## EuFCl (P4/nmm)
HSE06 hybrid DFT results
lowest optical phonon frequency at Γ (imaginary shown as negative): 78.32 cm^-1

## SnGeO4 (I41md), F on O's site, site 8b at 0 0.19 0.73, in the growth that favours it most
r²SCAN with HSE06 band edges results
remark: further charges may be stable
defect formation energy at mid-gap: -0.81 eV

## GaAgO2 (I-42d)
r2SCAN meta-GGA results
shear modulus G: 15 GPa
Young's modulus E: 42 GPa

## ordered Hg0.75Cd0.25Se (Pmn2_1), CB electrons
HSE06 + spin-orbit coupling results
maximum PF/τ at room temperature: 0.62 ×10¹⁰ W/(m K² s)
maximum PF/τ at 600 K: 1.8 ×10¹⁰ W/(m K² s)
maximum PF/τ at 900 K: 3.7 ×10¹⁰ W/(m K² s)

## Pd2Ni3Co5 (Amm2)
GGA-PBEsol results
electronic density of states near the Fermi level (within about 0.2 eV): 1.039 states/eV per atom
electron spin polarization in an energy window around E_F: -71.07 %
maximum local spin moment: 1.813 μB

## Mg4ZnO6H2 (P-3m1)
r²SCAN+rVV10 results
average Bader volume of Mg: 4.5 Å^3
average Bader volume of Zn: 8.5 Å^3
average Bader volume of O: 13.9 Å^3
average Bader volume of H: 2.2 Å^3

## VNb2C2 (C2/m)
r2SCAN meta-GGA results
free-carrier plasma energy without interband screening: 3.86 eV
minimum unscreened plasma energy over polarizations: 3.45 eV
lowest plasmon energy: 22.83 eV
α_s (opaque sample): 44 %
daylight transmission at 10 nm thickness: 24 %
hyperbolic spectral bandwidth Δ(ħω): 0.00 eV

## orthorhombic SrSnO3 (Pnma), (010) surface, ending in O over Sn, from the bulk band edges
r2SCAN meta-GGA results
surface ionization energy: 6.3 eV
measured: SrSnO3 (Pnma): surface ionisation energy 7.923 eV (film, 11 nm, in situ UPS)

## IrNaFr2F6 (Fm-3m)
r2SCAN meta-GGA results
DOS effective mass m_d* of the conduction band: 3.8 m_e
CB effective density of states at room temperature: 1.9e+20 per cm³
energy separation to the next conduction band: 0.34 eV
m_h*: 26 m_e
valence-band density-of-states effective mass: 43 m_e
effective density of states at the valence band edge at room temperature: 7.1e+21 per cm³

## Cu5Sb (C2/m), (010) surface, 7.5 Å film
r²SCAN+SOC results
remark: doubtful: it includes the strain energy of another functional's geometry
E_surf: 1.1 J/m2

## Rh4SbAs3 (Pm)
r2SCAN meta-GGA results
Rh 4d contribution to N(E_F) in states per eV per Rh atom: 0.56
Sb 5s contribution to N(E_F) in states per eV per Sb atom: 0.054
Sb 5p contribution to N(E_F) in states per eV per Sb atom: 0.19
As 4s contribution to N(E_F) in states per eV per As atom: 0.084
As 4p contribution to N(E_F) in states per eV per As atom: 0.23

## TiNiRhGa (I-4m2)
r2SCAN meta-GGA results
Ti-site V_zz: -0.24 ×10²¹ V/m²
titanium electric field gradient (EFG) asymmetry parameter: 0.00
unsigned quadrupole coupling constant (QCC) of Ti: 1.42 MHz
highest zero-field quadrupole resonance frequency of the Ti nuclei: 0.305 MHz
Ni-site V_zz: -3.52 ×10²¹ V/m²
nickel electric field gradient (EFG) asymmetry parameter: 0.00

## YNbO8Se2 (Cmce)
r2SCAN meta-GGA results
crystallographic density D_x: 4.77 g/cm3

## Cu2Mg2Sr (C2/m)
r2SCAN meta-GGA results
average QTAIM charge of Sr: 1.31 e
average QTAIM charge of Mg: 0.96 e
average QTAIM charge of Cu: -1.61 e

## Zr3Pd4Ge4 (Immm)
GGA-PBEsol results
crystallographic density D_x: 8.96 g/cm3
energy relative to competing phases: 58 meV per atom
density of states at the Fermi level: 0.20 per eV per atom

## Au3Lu (Pmmn)
r2SCAN meta-GGA results
Fermi-level density of states g(E_F) in the presence of SOC: 0.34 per eV per atom

## fluorite-structured CaF2(110) with a Co(0001) overlayer
r²SCAN+rVV10 with HSE06 band edges results
φ_Bn: 4.36 eV

## film of ZrO2(100) (Pca2_1) on ZnAl2S4(100) (Fd-3m)
r²SCAN+rVV10 with HSE06 band edges results
barrier height for holes going from ZrO2 to ZnAl2S4: -2.06 eV
barrier height for electrons going from ZnAl2S4 to ZrO2: 0.0335 eV

## FeNi(101) (P4/mmm)/NiMnSb(111) (F-43m)
r²SCAN+rVV10 results
work of separation: 3.42 J/m2
minimum interfacial distance: 2.41 angstrom
contact potential difference Φ(FeNi) − Φ(NiMnSb): 1.23 eV

## Ni4S (P-421c)
GGA-PBEsol results
lowest optical phonon frequency at Γ (imaginary shown as negative): 112.0 cm^-1

## WCa2O5 (P2_1/c)
HSE06 hybrid DFT results
high-frequency dielectric constant: 3.94
index of refraction (n): 1.99
birefringence Δn: 0.038
below-bandgap Fresnel reflectance: 0.109
high-frequency polarizability α_∞: 12.1 Å³ per formula unit

## Cs2Te3 (Cmc2_1), H in an interstitial position (H_i), in the growth that favours it most
r²SCAN+rVV10 with HSE06 band edges results
defect formation energy at mid-gap: 1.27 eV

## Cu2GeO3 (Cmc21), temperature: 600, bands: hse06, carriers: holes, doping: 19
AMSET without the carriers' screening of phonons (r²SCAN's bands fitted to HSE06's, with spin-orbit coupling) results
Seebeck coefficient calculated with AMSET at 600 K and a hole concentration of 10¹⁹ cm⁻³: 472 μV K⁻¹
peak thermoelectric power factor (PF) for holes calculated with AMSET at 600 K: 3.5 μW/(cm K²)
(S²σ)_max for hole doping along the highest-PF axis (AMSET, T = 600 K): 6.6 μW/(cm K²)
AMSET p-type PF_best/PF_worst at 600 K and the optimal doping for the best axis: 19.6
peak p-type ZT at 600 K with an assumed lattice thermal conductivity: 0.18

## amorphous Si55P23Al22 oxide
r²SCAN+rVV10 results
remark: a learned potential made the glass
Cahill-Pohl lower limit to the thermal conductivity at room temperature: 1.0 W/m·K
Cahill-Pohl minimum thermal conductivity at high temperature: 1.1 W/m·K
longitudinal speed of sound: 5.47 km/s
transverse sound velocity: 3.34 km/s

## BaCrS2 (P4/nmm), -1.5% biaxial strain in the (001) plane
r2SCAN meta-GGA results
calculated bandgap: 0.0 eV

## Hf2N2S (Immm), F substituting for S (F_S)
DD-RSH-CAM results
trap level E_t − E_v (+/0): 2.76 eV
trap depth E_c − E_t (+/0): 0.76 eV
trap level E_t − E_v (0/−): 3.08 eV
trap depth E_c − E_t (0/−): 0.45 eV

## ZnO (F-43m), -0.8% biaxial strain in the (110) plane
vdW-DF2 results
E_strain: 0.639 meV per atom
average in-plane stress (tensile positive): -1.649 GPa

## Co2TeO3F2 (Pnma), at 600 K
r²SCAN+U results
median heat-carrier MFP: 12 nm
median group velocity of heat-carrying phonons: 2.5 km/s
median τ_ph (heat carriers): 4.2 ps

## ordered Mg0.2Cd0.8S (I-4)
r²SCAN+rVV10 results
elastic stiffness constant C16: 8.0 GPa

## ScCoNiF7 (C2/m)
r²SCAN+U results
crystallographic density D_x: 3.71 g/cm3
energy relative to competing phases: 104 meV per atom

## PtAs2 (Pnnm)
r2SCAN meta-GGA results
Pt 5d contribution to N(E_F) in states per eV per Pt atom: 0.060
As 4s contribution to N(E_F) in states per eV per As atom: 0.017
As 4p contribution to N(E_F) in states per eV per As atom: 0.080

## In3Pd4Sc (I4/mmm)
r2SCAN meta-GGA results
free-carrier plasma energy without interband screening: 5.44 eV
minimum unscreened plasma energy over polarizations: 3.91 eV
lowest plasmon energy: 11.76 eV
localised surface plasmon Q factor (−ε_1/ε_2) for 633 nm light: 0.20
α_s (opaque sample): 39 %
daylight transmission at 10 nm thickness: 30 %